As measured, HgS (F-43m) has a highest zone-centre phonon of 177 cm⁻¹ (film, optical spectra). Within DFT-PBEsol, metacinnabar (HgS) (under +2.4% shear between [110] and [001]) (remark: without LO-TO splitting) is found to have a highest Γ-point phonon frequency of 172 cm-1. CsCl-type MoTa (in the MoW lattice) was studied in hybrid DFT (HSE06) (remark: without LO-TO splitting), where its highest Γ-point phonon frequency equals 253 cm-1. Within DFT-PBEsol, Zn2TiSi in P4/mmm (under biaxial strain of +2% in the (001) plane, other dimensions fixed) (remark: without LO-TO splitting) is found to have a highest Γ-point phonon frequency of 307 cm-1. Co23B6 in Fm-3m was studied in DFT (r2SCAN) (remark: without LO-TO splitting), where its highest Γ-point phonon frequency equals 582 cm-1. In the lab, IrLi2O3 (C2/m) shows a highest zone-centre phonon of 640 cm⁻¹ (powder, micro-Raman). honeycomb IrLi2O3 was studied in BEEF-vdW (remark: without LO-TO splitting), where its highest Γ-point phonon frequency equals 575 cm-1. Within DFT (r2SCAN), Al3P2As in Pmn21 (remark: without LO-TO splitting) is found to have a highest Γ-point phonon frequency of 459 cm-1. Zn2Ni2NbTi in P-3m1 was studied in DFT-PBEsol (remark: without LO-TO splitting), where its highest Γ-point phonon frequency equals 318 cm-1. BaRhO6Br in P312 was studied in MACE-MPA-0+D3(BJ) (machine-learned potential) (remark: without LO-TO splitting), where its highest Γ-point phonon frequency equals 564 cm-1. Within PET-OMAD-S (machine-learned potential), Mo2TaSi2C5 in P3m1 (remark: without LO-TO splitting) is found to have a highest Γ-point phonon frequency of 807 cm-1. Within PET-OMat-S (machine-learned potential), Co2HfSi2 in I4/mmm (remark: without LO-TO splitting) is found to have a highest Γ-point phonon frequency of 510 cm-1. Ba2EuTaO6 in R-3 was studied in DFT (r2SCAN) (remark: without LO-TO splitting), where its highest Γ-point phonon frequency equals 794 cm-1. Mn2YSi2 in I4/mmm (in the ScMn2Si2 lattice) was studied in DFT-PBEsol (remark: without LO-TO splitting), where its highest Γ-point phonon frequency equals 456 cm-1. Within hybrid DFT (HSE06), PtTa7 in I4/mmm (uniaxial strain ∥ [100]: -1%) (remark: without LO-TO splitting) is found to have a highest Γ-point phonon frequency of 196 cm-1. SnTaBa2O6 in P4/mmm (uniaxial strain ∥ [110]: +1.5%) was studied in MACE-MPA-0 (machine-learned potential) (remark: without LO-TO splitting), where its highest Γ-point phonon frequency equals 567 cm-1. Within DFT-PBEsol, TiCo3B in Pm-3m (remark: without LO-TO splitting) is found to have a highest Γ-point phonon frequency of 759 cm-1. Ba4Cu in Pm-3m (on the lattice of Ba4Pt) was studied in SG4 (remark: without LO-TO splitting), where its highest Γ-point phonon frequency equals 126 cm-1. Within DFT (r2SCAN), AlCuSe2 in P4_2/m (remark: without LO-TO splitting) is found to have a highest Γ-point phonon frequency of 434 cm-1. Within HSE12s, Zn2AuCaGe in I4mm (remark: without LO-TO splitting) is found to have a highest Γ-point phonon frequency of 216 cm-1. Sr2AsBr in R-3m was studied in HISS (remark: without LO-TO splitting), where its highest Γ-point phonon frequency equals 162 cm-1. ZnNiSc2 in P4/mmm was studied in MACE-MPA-0 (machine-learned potential) (remark: without LO-TO splitting), where its highest Γ-point phonon frequency equals 195 cm-1. Hg3Cd3Se5Te in P3m1 (ε_biax = -1.5% in the (10-10) plane) was studied in DFT (r2SCAN) (remark: without LO-TO splitting), where its highest Γ-point phonon frequency equals 191 cm-1. ZnNiP in P4/nmm was studied in PET-OMat-S (machine-learned potential) (remark: without LO-TO splitting), where its highest Γ-point phonon frequency equals 376 cm-1. Experiment gives SO2 (Aea2) a highest zone-centre phonon of 1322 cm⁻¹ (infrared absorption). SO2 in Fdd2 was studied in PET-OMAD-S (machine-learned potential) (remark: without LO-TO splitting), where its highest Γ-point phonon frequency equals 1269 cm-1. Nb2TiSiC4 in P3m1 (+4.5% shear strain between [1-100] and [0001]) was studied in PET-OMat-S (machine-learned potential) (remark: without LO-TO splitting), where its highest Γ-point phonon frequency equals 697 cm-1.